DFT results

Within r²SCAN with HSE06 band edges, a N dopant on an O site ($\mathrm{N_{O}}$) in Sr$_2$CuO$_2$Br (R$\bar{3}$m) is found to have a transition level above valence band (+1/0) of 1.05 eV, a transition level below conduction band (+1/0) of 3.13 eV, a transition level above valence band (0/-1) of 2.38 eV and a transition level below conduction band (0/-1) of 1.80 eV. A configurationally random alloy of NiMn$_{0.25}$Rh$_{0.75}$F$_6$ (R$\bar{3}$) was studied in r²SCAN+U, where its formation energy equals -2.1 eV per atom. Within DFT (r2SCAN), PdAlO2 (R-3m) is found to have an absorption of a small sphere in water (400 to 700 nm) of 31 μm²/μm³ and an absorption of a small sphere in water (700 to 1350 nm) of 12 μm²/μm³. Y3Pd20P6 (Fm-3m) was studied in DFT (r2SCAN), where its interband ε2 (3 eV) equals 11 and its interband ε2 (5 eV) equals 6.7. SnSe$_2$ monolayer supported on As (0001) was studied in r²SCAN+rVV10 with HSE06 band edges (remark: this method failed a lab check: a barrier's change between two contacts, against spectra), where its electron barrier equals 0.06 eV and its hole barrier equals 1.375 eV. Ba$_3$PbO$_4$ (Cmmm) was studied in hybrid DFT (HSE06), where its volume equals 20 Å³ per atom. Within WC, MgTl2P2 (P63/mmc) is found to have a density of states within about 0.2 eV of the Fermi level of 0.229 states/eV per atom. Within r²SCAN+U, MnVO$_3$ (Cmcm) is found to have a nearest neighbours (V–O) of 1.66 Å and a nearest neighbours (Mn–O) of 1.98 Å. SrAlSi (I4$_1$md) was studied in DFT (r2SCAN), where its volume equals 24 Å³ per atom. Ca$_2$BiIO$_6$ (R3) was studied in hybrid DFT (HSE06), where its calculated smallest direct gap equals 2.980 eV. Sr$_2$Sc$_2$(B$_2$O$_5$)(BO$_3$)$_2$ (P$\bar{1}$) was studied in DFT (r2SCAN), where its bulk modulus equals 114 GPa. Within DFT (r2SCAN), Zr$_3$Ni$_6$Si$_2$ (Im$\bar{3}$m) is found to have a calculated band gap of 0.0 eV. TaV$_4$W$_5$ (P4/mmm) was studied in PET-MAD-S 1.6 (machine-learned potential), where its formation energy equals -0.1 eV per atom. ordered MgAl$_{0.5}$Ga$_{1.5}$O$_4$ (R$\bar{3}$m) was studied in MACE-MPA-0 (machine-learned potential), where its formation energy equals -2.5 eV per atom. Within DFT (r2SCAN), NbRh (P2/m) is found to have a lowest optical phonon at the zone centre (negative if imaginary) of 73.23 cm⁻¹. Within DFT (r2SCAN), Ac$_2$MnPuS$_6$ (R$\bar{3}$) is found to have a hole mass (in the ab plane) of 2.2 m_e and a hole mass (along c) of 3.1 m_e. Within DD-RSH-CAM, carbon disulfide (Pnma) is found to have a calculated smallest direct gap of 6.097 eV. Within DFT (r2SCAN), amorphous cobalt-tantalum-niobium (67 at.% Co, 20 at.% Ta and 13 at.% Nb) (remark: a learned potential made the glass) is found to have a density of 11.172 g/cm³, a mean coordination of 12.395, a mean bond length of 2.653 Å and a formation energy of 0.041 eV/atom. Within r²SCAN+rVV10, RbYHgS$_3$ (Cmcm) is found to have a calculated band gap of 2.3 eV. A native Se interstitial ($\mathrm{Se_{i}}$) in ordered ZnSe$_{0.25}$S$_{0.75}$ (R3m) was studied in hybrid DFT (HSE06), where its transition level above valence band (+2/+1) equals 0.25 eV, its transition level below conduction band (+2/+1) equals 2.47 eV, its transition level above valence band (+1/0) equals 0.37 eV and its transition level below conduction band (+1/0) equals 2.34 eV. Within DFT (r2SCAN), V$_{12}$IrSi$_3$ (Pmmm) is found to have a volume of 13 Å³ per atom. TlV(SO$_4$)$_2$ (R$\bar{3}$) was studied in r²SCAN+U, where its field gradient Vzz (Tl) equals 7.71 ×10²¹ V/m², its field gradient's asymmetry (Tl) equals 0.00, its field gradient Vzz (V) equals 7.51 ×10²¹ V/m², its field gradient's asymmetry (V) equals 0.00, its quadrupole coupling size (V) equals 9.45 MHz and its highest NQR line (V) equals 2.02 MHz. Within r²SCAN, with independent particles, LaRuSi$_3$ (I4mm) is found to have a film's extinction coefficient k at 365 nm of 2.37 and a film's refractive index n at 365 nm of 2.55. Within DFT (r2SCAN), SrMg$_4$Au$_5$ (P4/mmm) is found to have an absorption of a small sphere in water (400 to 700 nm) of 13 μm²/μm³ and an absorption of a small sphere in water (700 to 1350 nm) of 2.5 μm²/μm³. B2 YIr (Pm-3m) was studied in hybrid DFT (HSE06), where its formation energy equals -0.9 eV per atom. Experiment gives YIr (Pm-3m) a formation enthalpy of -132 kJ/mol (powder, direct synthesis calorimetry at 1473 K). Within r²SCAN+rVV10, a cubic RuAl (100)/orthorhombic IrSi (101) junction is found to have a work of separation of 5.21 J/m², a shortest distance across of 2.23 Å and a contact potential of -0.73 eV. NaAgTa2N4 (C2) (C2 order) was studied in hybrid DFT (HSE06), where its calculated band gap equals 2.8 eV. Within hybrid DFT (HSE06), Li5GaO4 (Pbca) is found to have a calculated band gap of 5.7 eV. Within DFT (r2SCAN), BaAl$_3$ (P6$_3$/mmc) is found to have a resistivity times mean free path along worst axis of 30.8 ×10⁻¹⁶ Ω m². SrGa$_2$Al$_3$ (C2/m) was studied in DFT (r2SCAN), where its states at the Fermi level equals 0.36 per eV per atom. Within r²SCAN + spin-orbit coupling, ordered CdSnSb$_{0.5}$P$_{1.5}$ (C2) (remark: The undoped crystal's own electrons and holes change the coefficient by 10 μV/K or more up to 10¹⁸ per cm³ at 600 K and up to 10¹⁹ at 900 K, and the second set's often at heavier doping and lower temperature too. Those values, of which some even have their sign reversed, hang on the gap, and on giving electrons and holes the same relaxation time. r2SCAN usually makes a gap too narrow. HSE06 gives these bands a gap of 0.79 eV) is found to have a undoped Seebeck coefficient (third, 300 K) of -583 μV/K, a undoped Seebeck coefficient (third, 600 K) of -280 μV/K and a undoped Seebeck coefficient (third, 900 K) of -177 μV/K. A Te antisite on the Ba site ($\mathrm{Te_{Ba}}$) in BaV$_2$TeO$_8$ (P2$_1$/c) was studied in r²SCAN with HSE06 band edges (remark: From another starting structure this defect rearranged the whole cell, so a lower form exists, its energies are upper limits, and its levels may be wrong), where its transition level above valence band (+4/+2) equals 1.04 eV, its transition level below conduction band (+4/+2) equals 2.84 eV, its transition level above valence band (+2/+1) equals 2.04 eV and its transition level below conduction band (+2/+1) equals 1.84 eV.